Simulation summary

Within PBEsol+DMFT, HfZr2VN2 (space group Amm2, no. 38) is found to have a Sommerfeld parameter γ of 9.168 mJ/(mol K²).
Ta4MoWFe2 (space group P4/mmm) (1 + 1 superlattice) was studied in PBEsol+DMFT, where its Sommerfeld parameter γ equals 26.176 mJ/(mol K²).
Ti4CoCu (space group P4/mmm) (+1% biaxial strain in the (110) plane) was studied in PBEsol+DMFT, where its Sommerfeld parameter γ equals 13.746 mJ/(mol K²).
RuWMoO8 (space group Cm, no. 8) (under biaxial strain of +0.75% in the (100) plane) was studied in PBEsol+DMFT, where its Sommerfeld parameter γ equals 8.98 mJ/(mol K²).
Within PBEsol+DMFT, Fe5CoNi (space group R3m, no. 160) is found to have a Sommerfeld parameter γ of 58.268 mJ/(mol K²).
Sc3Ni2Zn (space group P4/mmm) was studied in PBEsol+DMFT, where its Sommerfeld parameter γ equals 10.038 mJ/(mol K²).
CaCoGe (space group C2/m) (at 6 GPa) was studied in PBEsol+DMFT, where its Sommerfeld parameter γ equals 5.970 mJ/(mol K²).
FeCo8 (space group I4/mmm, no. 139) was studied in PBEsol+DMFT, where its Sommerfeld parameter γ equals 105.12 mJ/(mol K²).
PdPb2 (space group I4/mcm, no. 140) was studied in PBEsol+DMFT, where its Sommerfeld parameter γ equals 3.906 mJ/(mol K²). Experiment gives PdPb2 (I4/mcm) a Sommerfeld coefficient of 6.33 mJ/(mol K²) (by heat capacity, on a single crystal).
Within PBEsol+DMFT, full-Heusler ZrCo2Ga (space group Fm-3m) (+2% biaxial strain in the (001) plane, other dimensions held) is found to have a Sommerfeld parameter γ of 24.116 mJ/(mol K²).
Pd2AgAs (space group Fm-3m) was studied in PBEsol+DMFT, where its Sommerfeld parameter γ equals 3.508 mJ/(mol K²).
Y2PdAg (space group P4/mmm, no. 123) was studied in PBEsol+DMFT, where its Sommerfeld parameter γ equals 7.792 mJ/(mol K²).
Within PBEsol+DMFT, Mn4PdFe (space group Amm2, no. 38) is found to have a Sommerfeld parameter γ of 36.876 mJ/(mol K²).
Ni4Pt4Cu (space group I4/mmm, no. 139) (ε_biax = +3% in the (110) plane, all other strains zero) was studied in PBEsol+DMFT, where its Sommerfeld parameter γ equals 90.99 mJ/(mol K²).
Within PBEsol+DMFT, CoPtCu (space group I4mm, no. 107) is found to have a Sommerfeld parameter γ of 64.77 mJ/(mol K²).
A (100) film of BaMnCoP2 (about 8 Å thick, with Ti for the outermost Mn) was studied in PBEsol+DMFT, where its Sommerfeld parameter γ equals 27.475 mJ/(mol K²).